The ionization potential of neodymium is 533 kJ/mol. In the gas phase, thorium has an ionization potential of 609 kJ/mol as a free atom. The ionization potential of carbon is 1086 kJ/mol. In the gas phase, nickel has an ionization potential of 737 kJ/mol as a free atom. What is the ionization potential of radon? It is 1037 kJ/mol. Sulfur's ionization potential is 1000 kJ/mol.